Calculated properties

Formula & Space group & System & Theory & Remark & Result & observed \\
\hline
NH$_3$BH$_3$ & Cmc2$_1$ & - & r²SCAN+rVV10 & - & isochoric heat capacity (50 K) 13.6 J/(mol K); isochoric heat capacity (100 K) 33.6 J/(mol K); isochoric heat capacity (200 K) 52.8 J/(mol K); isochoric heat capacity (298 K) 68.0 J/(mol K); isochoric heat capacity (600 K) 110.4 J/(mol K); isochoric heat capacity (1000 K) 144.8 J/(mol K) & - \\
LaMgAu4In2 & R-3m & - & r²SCAN & - & energy above hull 23 meV/atom; cohesive energy 3.63 eV/atom; states at Fermi level 0.36 per eV per atom; unenhanced Sommerfeld coefficient 6.72 mJ/(mol K²); density 11.42 g/cm³; formation energy with spin-orbit coupling -0.616 eV/atom & - \\
Ti$_3$HfC$_4$ & Pm$\bar{3}$m & - & PBEsol+DMFT at 600 K with a fixed double counting & - & magnetic ions' share of the states at the poorer edge of the gap by DMFT, taken as 0 if there is no gap or a wide band sets it 0.00 %; electronic heat capacity coefficient by DMFT 2.72 mJ/(mol K²) & - \\
Pd$_6$ZrSr & P4/mmm & - & r²SCAN & - & energy above hull 55 meV/atom; cohesive energy 4.65 eV/atom; states at Fermi level 0.28 per eV per atom; unenhanced Sommerfeld coefficient 5.28 mJ/(mol K²); density 9.82 g/cm³ & - \\
Al$_2$ZrSi & I4/mmm & - & GGA-PBEsol & - & entropy at 298.15 K 101.68 J/(mol K) & - \\
Rh$_2$NiZr & Pmmm & - & PBEsol+DMFT & - & electronic heat capacity coefficient γ 14.692 mJ/(mol K²) & - \\
MgSrB$_2$O$_5$ & P2$_1$/c & - & r²SCAN & - & isochoric heat capacity (50 K) 20.7 J/(mol K); isochoric heat capacity (100 K) 58.5 J/(mol K); isochoric heat capacity (200 K) 109.8 J/(mol K); isochoric heat capacity (298 K) 141.3 J/(mol K); isochoric heat capacity (600 K) 189.0 J/(mol K); isochoric heat capacity (1000 K) 208.8 J/(mol K) & - \\
Ni$_3$Au & Pm$\bar{3}$m & - & PBEsol+DMFT & - & electronic heat capacity coefficient γ 79.64 mJ/(mol K²) & - \\
Mn5Si3-type Zr$_5$Si$_3$ & P6$_3$/mcm & - & r²SCAN & - & electron phonon coupling lambda 0.26; three lowest branches share of lambda 8 %; superconducting temperature 0.00 K; superconducting temperature anisotropic 0.00 K; Sommerfeld coefficient with phonon enhancement 8.3 mJ/(K² mol of formula units); states of both spins at Fermi level 0.35 per eV per atom & Sommerfeld coefficient = 23.36 mJ/(mol K²) (low-temperature specific heat) \\
Ta2Ru2VN5 & P-6m2 & - & PBEsol+DMFT & - & electronic heat capacity coefficient γ 27.60 mJ/(mol K²) & - \\
Mn$_6$N & P$\bar{3}$1m & (0001) in-plane biaxial strain of -0.8% & PBEsol+DMFT & - & electronic heat capacity coefficient γ 28.441 mJ/(mol K²) & - \\
AuBa$_6$N$_3$ & P2$_1$/m & - & r²SCAN+rVV10 & - & energy above hull 39 meV/atom; cohesive energy 3.81 eV/atom; states at Fermi level 0.33 per eV per atom; unenhanced Sommerfeld coefficient 7.8 mJ/(mol K²); density 5.62 g/cm³; formation energy with spin-orbit coupling -0.645 eV/atom & - \\
In$_3$ScLa$_2$ & P4/mmm & - & r²SCAN & - & energy above hull 29 meV/atom; cohesive energy 3.78 eV/atom; states at Fermi level 0.60 per eV per atom; unenhanced Sommerfeld coefficient 8.40 mJ/(mol K²); density 6.62 g/cm³ & - \\
MgCa$_3$Ba$_6$ & P2$_1$/m & - & r²SCAN & - & energy above hull 12 meV/atom; cohesive energy 2.03 eV/atom; states at Fermi level 0.67 per eV per atom; unenhanced Sommerfeld coefficient 15.7 mJ/(mol K²); density 2.98 g/cm³ & - \\
CoZnCuF$_6$ & C2/c & - & r²SCAN+U & - & isochoric heat capacity (50 K) 32.4 J/(mol K); isochoric heat capacity (100 K) 92.7 J/(mol K); isochoric heat capacity (200 K) 164.7 J/(mol K); isochoric heat capacity (298 K) 192.6 J/(mol K); isochoric heat capacity (600 K) 216.0 J/(mol K); isochoric heat capacity (1000 K) 221.4 J/(mol K) & - \\
Zr$_{13}$Mg$_3$ & Amm2 & - & r²SCAN & - & energy above hull 53 meV/atom; cohesive energy 4.90 eV/atom; states at Fermi level 0.86 per eV per atom; unenhanced Sommerfeld coefficient 32.6 mJ/(mol K²); density 5.64 g/cm³ & - \\
Ba2PdAu4Ge3 & P-4m2 & - & r²SCAN & - & energy above hull 91 meV/atom; cohesive energy 3.86 eV/atom; states at Fermi level 0.47 per eV per atom; unenhanced Sommerfeld coefficient 11.2 mJ/(mol K²); density 10.16 g/cm³; formation energy with spin-orbit coupling -0.525 eV/atom & - \\
NiYLa$_2$ & Cmcm & - & r²SCAN & - & energy above hull 67 meV/atom; cohesive energy 4.28 eV/atom; states at Fermi level 0.88 per eV per atom; unenhanced Sommerfeld coefficient 8.32 mJ/(mol K²); density 6.14 g/cm³ & - \\
CuPt$_3$Ca$_2$ & R$\bar{3}$m & - & r²SCAN & - & energy above hull 0.0 meV/atom; cohesive energy 5.07 eV/atom; states at Fermi level 0.50 per eV per atom; unenhanced Sommerfeld coefficient 7.02 mJ/(mol K²); density 11.19 g/cm³; formation energy with spin-orbit coupling -0.865 eV/atom & - \\
Hf3RhSi3 & Cmcm & - & r²SCAN & - & energy above hull 0.0 meV/atom; cohesive energy 6.48 eV/atom; states at Fermi level 0.25 per eV per atom; unenhanced Sommerfeld coefficient 4.20 mJ/(mol K²); density 10.45 g/cm³; formation energy with spin-orbit coupling -0.973 eV/atom & - \\
NaGeO$_5$As & C2/c & - & r²SCAN & - & isochoric heat capacity (50 K) 16.8 J/(mol K); isochoric heat capacity (100 K) 56.8 J/(mol K); isochoric heat capacity (200 K) 113.6 J/(mol K); isochoric heat capacity (298 K) 144.8 J/(mol K); isochoric heat capacity (600 K) 180.8 J/(mol K); isochoric heat capacity (1000 K) 192.0 J/(mol K) & - \\
Au$_4$Ag$_4$Ge & I4/mmm & - & r²SCAN & - & energy above hull 87 meV/atom; cohesive energy 3.21 eV/atom; states at Fermi level 0.26 per eV per atom; unenhanced Sommerfeld coefficient 5.58 mJ/(mol K²); density 13.68 g/cm³; formation energy with spin-orbit coupling 0.020 eV/atom & - \\
ZnAu$_2$Ag$_5$ & Pbam & - & r²SCAN & - & energy above hull 17 meV/atom; cohesive energy 2.91 eV/atom; states at Fermi level 0.28 per eV per atom; unenhanced Sommerfeld coefficient 5.20 mJ/(mol K²); density 12.26 g/cm³; formation energy with spin-orbit coupling -0.077 eV/atom & - \\
Al$_8$Fe$_3$ & C2/c & - & r²SCAN+DMFT at 600 K with a fixed double counting & - & magnetic ions' share of the states at the poorer edge of the gap by DMFT, taken as 0 if there is no gap or a wide band sets it 0.00 %; electronic heat capacity coefficient by DMFT 8 mJ/(mol K²) & - \\
Co2PtNiAl2 & P4mm & (110) surface, 5.9 Å film & PBEsol+DMFT & - & electronic heat capacity coefficient γ 47.892 mJ/(mol K²) & - \\
δ-Ni$_2$Al$_3$ & - & -1% strain applied along the [11$\bar{2}$0] axis & PBEsol+DMFT & - & electronic heat capacity coefficient γ 3.335 mJ/(mol K²) & - \\
ZrPu$_3$Li$_4$Se$_8$ & R$\bar{3}$m & - & r²SCAN & - & energy above hull 28 meV/atom; cohesive energy 4.31 eV/atom; states at Fermi level 0.70 per eV per atom; unenhanced Sommerfeld coefficient 26.6 mJ/(mol K²); density 6.56 g/cm³; formation energy with spin-orbit coupling -1.675 eV/atom & - \\
Tl$_2$GeSe$_3$ & P$\bar{1}$ & - & r²SCAN+rVV10 & - & isochoric heat capacity (50 K) 87.6 J/(mol K); isochoric heat capacity (100 K) 118.8 J/(mol K); isochoric heat capacity (200 K) 139.2 J/(mol K); isochoric heat capacity (298 K) 144.6 J/(mol K); isochoric heat capacity (600 K) 148.2 J/(mol K); isochoric heat capacity (1000 K) 149.4 J/(mol K) & - \\
Pt$_2$IrRh$_4$Ni$_2$ & C2/m & - & r²SCAN & - & energy above hull 69 meV/atom; cohesive energy 5.51 eV/atom; states at Fermi level 1.15 per eV per atom; unenhanced Sommerfeld coefficient 24.30 mJ/(mol K²); density 15.08 g/cm³; formation energy with spin-orbit coupling -0.003 eV/atom & - \\
Ni$_2$LaP$_2$ & I4/mmm & - & PBEsol+DMFT & - & electronic heat capacity coefficient γ 4.850 mJ/(mol K²) & Sommerfeld coefficient = 7.4 mJ/(mol K²) (at low temperatures, from the heat capacity, on a polycrystal) \\
non-crystalline Ga$_{0.13}$Ge$_{0.23}$Sb$_{0.23}$Se$_{0.41}$ & - & - & r²SCAN+rVV10 & a learned potential made the glass & vibrational entropy at 300 K 4.90 k_B per atom; zero-point energy 25.6 meV/atom & - \\
PdCo2Pt5Ni2 & P2/m & +1% uniaxial strain along [100] & PBEsol+DMFT & - & electronic heat capacity coefficient γ 127.3 mJ/(mol K²) & - \\